* Mn$_{2}$RhS$_{4}$ [#12]: DFT-r2SCAN calculated band gap 0.0 eV
* C$_{10}$H$_{9}$CuN$_{3}$O$_{6}$PV [#2]: DFT-HSE06 calculated band gap 2.7 eV
* PrB$_{4}$ [#127]: DFT-HSE06 calculated band gap 0.0 eV
* CmIrH$_{6}$ [#166]: DFT-HSE06 calculated band gap 3.0 eV
* KCmSiS4 [P21]: DFT-HSE06 calculated band gap 3.8 eV
* pyrite-type PdSe$_{2}$ (001), t$_{film}$ = 12.5 Å: DFT-PBEsol calculated band gap 0.0 eV; vs observed: bulk PdSe2 (layered pentagonal, Pbca): band gap = 0.5 eV (optical transmission and reflection)
* Zr$_{2}$Ti$_{2}$S$_{7}$Se [#8]: DFT-PBEsol calculated band gap 0.0 eV
* BOS [#1]: r2SCAN+rVV10 calculated band gap 1.3 eV